Crystal & Space group & Case & Functional & Result & observed \\
\hline
RbHg2 & Imma, no. 74 & - & PBEsol with the coupling to phonons & electronic specific heat coefficient γ 6.56 mJ/(mol K²) & - \\
full-Heusler LuPd2Sn & - & - & DFT (PBEsol) & elastic stiffness constant C44 48.47 GPa; Hill-averaged Poisson ratio 0.389; longitudinal sound velocity vl (polycrystalline) 3.890 km s⁻¹; aggregate shear-wave velocity VS 1.658 km s⁻¹; Debye temperature (elastic) 212.3 K & Debye temperature 246 K (cubic L21 Heusler, ceramic, calorimetric, relaxation calorimetry) \\
NbMoS4 & Cm & sheet, 1 layer & PBE+D3(BJ) & energy of cleavage 0.59 J m⁻² & - \\
BaPtIn2 & Cmcm, no. 63 & - & DFT (PBE) & ρ 8.47 g/cm³; energy above the lowest-energy combination of other phases -36 meV per atom; cohesive energy per atom 3.66 eV/atom; density of states at the Fermi level 0.45 per eV per atom & - \\
ScAlNAs & P3m1, no. 156 & - & DFT (PBEsol) & mean atomic volume 17.8 Å³/atom & - \\
BaYCuFeO5 & P4/nmm, no. 129 & - & DFT (r2SCAN) & E_form -2.43 eV/atom & - \\
Ni2GeSi & P21 & (100) surface, 9.2 Å film & DFT-LDA & work function 4.66 eV & - \\
LuAgTe2 & P3m1, no. 156 & - & r2SCAN+rVV10 & E_form -0.96 eV/atom & - \\